HSE gives MgIn2Te4 (I-42m, No. 121) a theoretical direct gap E_g^dir of 1.53 eV, a ρ of 5.05 g cm⁻³ and an energy relative to competing phases of -17 meV/atom. Experiment gives it a density of 5.39 g/cm³ (β-Cu2HgI4 type). HSE gives NaBiCd2Se4 (P-3m1, No. 164) a theoretical direct gap E_g^dir of 2.00 eV. HSE predicts that InGa2Se3 (C2/m, No. 12) has a theoretical direct gap E_g^dir of 1.44 eV. HSE predicts that RbIO3 (I-43m, No. 217) has a theoretical direct gap E_g^dir of 4.01 eV. Experiment gives RbIO3 (R3m) an optical gap of 4.0 eV (at an unstated temperature). HSE predicts that Sn2P2S6 (R-3, No. 148) has a theoretical direct gap E_g^dir of 2.38 eV. HSE gives scheelite-type CaMoO4 a theoretical direct gap E_g^dir of 4.86 eV. When it is measured, the band gap is 4.76 eV (single crystal, optical absorption edge). HSE predicts that monoclinic GeAs has a theoretical direct gap E_g^dir of 0.95 eV. In experiments on it, the band gap is 0.8 eV (monoclinic layered, single crystal, 77 K, scanning tunnelling spectroscopy). HSE gives Zn2SnON2 (Cmc21, No. 36) a theoretical direct gap E_g^dir of 1.57 eV. r2SCANh predicts that BaCd2Sb2 (P-3m1, No. 164) has a theoretical direct gap E_g^dir of 0.65 eV and a ρ of 6.16 g cm⁻³. HSE gives K3AgW2O8 (C2/c) a theoretical direct gap E_g^dir of 4.98 eV. r²SCAN gives RbCaIrH6 (F-43m, No. 216) a theoretical direct gap E_g^dir of 3.47 eV. GGA-PBE gives TmCuP2Se6 (P31c, No. 159) (remark: 4f levels left out) a theoretical direct gap E_g^dir of 1.58 eV. HSE predicts that O3-NaScO2 (R-3m, No. 166) has a theoretical direct gap E_g^dir of 6.58 eV, a ρ of 3.55 g cm⁻³ and an energy relative to competing phases of -186 meV/atom. HSE gives TlSe-type TlInS2 (I4/mcm, No. 140) a theoretical direct gap E_g^dir of 1.49 eV. When TlInS2 (layered, C2/c) is measured, the smallest direct gap is 2.58 eV (10 K, absorption and reflection spectroscopy). r2SCAN+U predicts that BaFeBO4 (P63, No. 173) has a theoretical direct gap E_g^dir of 3.11 eV. HSE gives K2NaZn3P3 (P-62m, No. 189) a theoretical direct gap E_g^dir of 1.66 eV. HSE gives NaSrSb (F-43m, No. 216) a theoretical direct gap E_g^dir of 2.24 eV. HSE predicts that K2Pd3Se4 (Fddd, No. 70) has a theoretical direct gap E_g^dir of 1.62 eV. HSE gives LaSCl (Pnma) a theoretical direct gap E_g^dir of 4.00 eV. HSE predicts that CaSiN2 (Pbca) has a theoretical direct gap E_g^dir of 4.90 eV. When CaSiN2 (Pbca) is measured, the optical gap is 4.5 eV (at an unstated temperature, by diffuse reflectance). HSE predicts that CsPO3 (P21/c, No. 14) has a theoretical direct gap E_g^dir of 7.31 eV. r²SCAN gives Rb2AuBi (Cmcm) a theoretical direct gap E_g^dir of 1.16 eV. HSE predicts that half-Heusler VRuSb (F-43m, No. 216) has a theoretical direct gap E_g^dir of 1.74 eV. HSE gives Ac2ThO4I2 (I4/mmm, No. 139) a theoretical direct gap E_g^dir of 4.93 eV.